Calculated properties

At the r2SCAN+rVV10 level, LiBiF4 (space group I41/a, tetragonal) shows a cell volume per atom of 12.8 Å³ per atom. As measured, LiBiF4 (I41/a) has a volume of 13.25 Å³/atom (diffraction). According to PW91, AlGaP2 (space group R3m) has a cell volume per atom of 21.2 Å³ per atom.